First-principles data

| Compound | Space group | measured | Theory | Bulk modulus [GPa] |
|---|---|---|---|---|
| Rh₂ZnSn | Fm3̄m, cubic | - | r2SCAN meta-GGA | 192 |
| ordered In₀.₂Ga₀.₂Al₀.₆As | Cm, monoclinic | - | DFT (PBEsol) | 68 |
| Ni₂CuGa | I4/mmm, tetragonal | - | r2SCAN meta-GGA | 190 |
| SrLuAgS₃ | Cmcm, orthorhombic | - | DFT (PBEsol) | 60 |
| La₂O₃ | R3̄, rhombohedral | La2O3 (P-3m1): bulk modulus = 102 GPa (powder, high-pressure X-ray diffraction) | r2SCAN meta-GGA | 92 |
| NiAuPb₃ | P2₁/m, monoclinic | - | r2SCAN meta-GGA | 57 |
| Sr16Mn7HfMo8O48 | P-1 | - | r2SCAN+U | 138 |
| MgPt₂Si₂ | P2₁/m, monoclinic | - | r2SCAN meta-GGA | 104 |
| BaLaFe₂O₆ | P4/mmm, tetragonal | - | PET-OMat-S (machine-learned potential) | 143 |
| Cs3PO4 | Pnma | - | r2SCAN meta-GGA | 32 |
| Li₃B₂C₆ | P6/mmm, hexagonal | - | r2SCAN meta-GGA | 170 |
| Mn₃B₄ | Immm, orthorhombic | - | r2SCAN meta-GGA | 244 |